CdGa₂SnP₄ [P4̄2m] | r2SCAN | net spin moment 0.00 Bohr magnetons per atom
Ca₂Mn₂Ge₂C [C2/m] | PBEsol | net spin moment 0.33 Bohr magnetons per atom
ScMnNiPt [F-43m], on the lattice of ScMnRhPt | r2SCAN+SOC | net spin moment 1.24 Bohr magnetons per atom
Rb₂MnF₅ [P4/mmm] | LDA+U | net spin moment 0.50 Bohr magnetons per atom
AuAs2 [Pa-3] | r2SCAN | net spin moment 0.00 Bohr magnetons per atom
rhombohedral CrCl3 [R-3] | r2SCAN+U+rVV10 | net spin moment 0.75 Bohr magnetons per atom [lab value: saturation moment per atom = 0.75 μB (rhombohedral low-temperature phase, in a saturating field, 2 K, magnetization)]
2H-vanadium disulfide | r2SCAN+rVV10 | net spin moment 0.32 Bohr magnetons per atom
TlV4Se6S2 [Cm] | r2SCAN (remark: the magnetic order is undecided) | net spin moment 0.39 Bohr magnetons per atom